Simulation summary

According to hybrid DFT (HSE06), triclinic C<sub>26</sub>H<sub>38</sub>N<sub>2</sub> [P-1, #2] has a calculated E<sub>g</sub>^dir of 5.04 eV and a calculated band gap with SOC of 5.00 eV. According to PBE0, rhombohedral Cs<sub>2</sub>Pb<sub>3</sub>Po(CO<sub>3</sub>)<sub>2</sub>F<sub>2</sub> [R3m, #160] has a calculated E<sub>g</sub>^dir of 3.09 eV and a crystal density of 5.76 g/cm³. At the hybrid DFT (HSE06) level, trigonal CsRb<sub>2</sub>H<sub>3</sub> [P-3m1, #164] shows a calculated E<sub>g</sub>^dir of 3.57 eV and a calculated band gap with SOC of 3.54 eV. According to hybrid DFT (HSE06), monoclinic AmV(PO<sub>4</sub>)<sub>2</sub> [C2/m, #12] has a calculated E<sub>g</sub>^dir of 2.69 eV. According to r²SCANh, AgBiP2S6 [P-1] has a calculated E<sub>g</sub>^dir of 2.21 eV. In experiments on it, the band gap is 1.7 eV (powder, 295 K, diffuse reflectance). At the hybrid DFT (HSE06) level, monoclinic Hg<sub>2</sub>CdTe<sub>2</sub>S [Cc, #9] shows a calculated E<sub>g</sub>^dir of 0.53 eV and a calculated band gap with SOC of 0.33 eV. According to hybrid DFT (HSE06), monoclinic MgCd(NO<sub>2</sub>)<sub>4</sub>·2H<sub>2</sub>O [C2/c, #15] has a calculated E<sub>g</sub>^dir of 4.56 eV and a calculated band gap with SOC of 4.53 eV. According to DFT (r2SCAN), hexagonal GaAsO<sub>4</sub> [P6<sub>2</sub>22, #180] has a calculated E<sub>g</sub>^dir of 4.00 eV. At the DFT (r2SCAN) level, PaCu4Ag [F-43m] shows a calculated E<sub>g</sub>^dir of 0.49 eV and a calculated band gap with SOC of 0.20 eV. At the hybrid DFT (HSE06) level, orthorhombic CsRb<sub>2</sub>GaAs<sub>2</sub> [Ibam, #72] shows a calculated E<sub>g</sub>^dir of 1.00 eV and a calculated band gap with SOC of 1.00 eV. At the hybrid DFT (HSE06) level, triclinic ICl<sub>3</sub> [P-1, #2] shows a calculated E<sub>g</sub>^dir of 2.65 eV, a calculated band gap with SOC of 2.57 eV and a calculated smallest same-k valence-to-conduction gap with SOC of 2.62 eV. At the r²SCAN+D4 level, skutterudite CeRu4P12 shows a calculated E<sub>g</sub>^dir of 0.51 eV. Experimentally, CeRu4P12 (Im-3) has a band gap of 0.09 eV (filled skutterudite, resistivity).